Simulation summary

When Pt2Te3 [R-3m] is calculated with r²SCAN+rVV10, the compression modulus is 64 GPa.
When Ag2AsBaGe [No. 107] is calculated with DFT (r2SCAN), the compression modulus is 61 GPa.
We ran DFT (PBEsol) on CoCuGe2Hf2 [No. 156] and found that its compression modulus is 159 GPa.
We ran DFT (PBEsol) on Hf2IrMg [No. 225] and found that its compression modulus is 147 GPa.
When Th3Si4 [Immm] is calculated with DFT (r2SCAN), the compression modulus is 107 GPa.
We ran rigid-ion Morse (force field) on Ba3SrSn2O8 [Cm] (remark: doubtful) and found that its compression modulus is 102 GPa.
We ran DFT (r2SCAN) on Ba2Zn5Ge3 [Ibam] and found that its compression modulus is 58 GPa.
When Se3SnZn [No. 148] is calculated with DFT (PBEsol), the compression modulus is 32 GPa.
When C18H30CoN8O10 [No. 2] is calculated with r²SCAN+rVV10, the compression modulus is 19 GPa.
We ran r²SCAN+rVV10 on Ag2GaInSe4 [No. 82] and found that its compression modulus is 56 GPa.
We ran r²SCAN+U on CePO4 [P21/c] and found that its compression modulus is 119 GPa. As measured, it has a bulk modulus of 121 GPa (polycrystal).
We ran DFT (r2SCAN) on Cr3Ga2V3 [No. 155] and found that its compression modulus is 112 GPa.
We ran rev-vdW-DF2 on Rb2CuCl4 [Cmce] and found that its compression modulus is 18 GPa.
We ran DFT (r2SCAN) on AlMnSi [No. 107] and found that its compression modulus is 189 GPa.
When C8La [No. 191] is calculated with MACE-MPA-0 (machine-learned potential), the compression modulus is 212 GPa.
When CuGe2P3 [Cc] is calculated with DFT (r2SCAN), the compression modulus is 90 GPa. Experiment gives CuGe2P3 (alloy, F-43m) a bulk modulus of 86.7 GPa.
When Cl6MgSn2 [No. 12] is calculated with rev-vdW-DF2, the compression modulus is 20 GPa.
We ran PET-OMat-S (machine-learned potential) on Hg2Mg2SeTe3 [No. 156] and found that its compression modulus is 35 GPa.
When Ho3Os [Pnma] is calculated with DFT (r2SCAN), the compression modulus is 71 GPa.
We ran MACE-MPA-0 (machine-learned potential) on HfSb2Zr3 [No. 1] and found that its compression modulus is 115 GPa.
We ran DFT (r2SCAN) on FePtTi2 [No. 123] and found that its compression modulus is 168 GPa.
We ran r²SCAN+rVV10 on PdSeSi [No. 29] and found that its compression modulus is 121 GPa.
We ran DFT (PBEsol) on Cu2Nb3 [No. 139] and found that its compression modulus is 178 GPa.
When orthorhombic lanthanum gallate is calculated with rev-vdW-DF2, the compression modulus is 159 GPa. In the lab, LaGaO3 (Pnma) shows a bulk modulus of 172 GPa (isothermal equation of state from diffraction to 2.2 GPa).
We ran hybrid DFT (HSE06) on PdSrZn [No. 187] and found that its compression modulus is 48 GPa.
We ran PET-OMat-S (machine-learned potential) on AgLa2Pt [No. 123] and found that its compression modulus is 59 GPa.
We ran DFT (r2SCAN) on ScFeSi [P4/nmm] and found that its compression modulus is 125 GPa.
When AuNi3Sb8 [No. 148] is calculated with DFT (r2SCAN), the compression modulus is 93 GPa.
When Ca2CoO3 [No. 164] is calculated with PET-OMat-S (machine-learned potential), the compression modulus is 119 GPa.
We ran rVV10 on Ga3InSe2Te2 [No. 160] and found that its compression modulus is 28 GPa.
We ran r²SCAN+rVV10 on Br3CsIn [No. 2] and found that its compression modulus is 10 GPa.
When AgCa8Gd15O32 [No. 12] is calculated with DFT (r2SCAN), the compression modulus is 111 GPa.